Measured properties

formula	cell volume V (lab-measured)
PtI4 (I41/a, Z = 8)	1425 Å³, or 35.64 Å³ per atom
CsClO4 (cubic, F-43m, 24 atoms per cell, high-temperature phase, above 220 C)	506.3 Å³, or 21.09 Å³ per atom
H2O (ice III, P41212, 36 atoms per cell, 98 K, high-pressure phase held at 1 atm)	309.4 Å³, or 8.59 Å³ per atom
Ba2PrCu3O7 (Pmmm, Z = 1, diffraction)	178.2 Å³, or 13.70 Å³ per atom
NiC6O4N18H18Cl2 (P3, 49 atoms per cell, 298 K, diffraction)	458.1 Å³, or 9.35 Å³ per atom
Ba7SnB6O18 (R-3, hexagonal axes, 96 atoms per cell, 293 K, diffraction)	1423 Å³, or 14.82 Å³ per atom
C (diamond, cF8, Fd-3m, 8 atoms per cell, 298 K)	45.38 Å³, or 5.67 Å³ per atom
Tm15S22 (C2/m, Z = 2, diffraction)	1631 Å³, or 22.04 Å³ per atom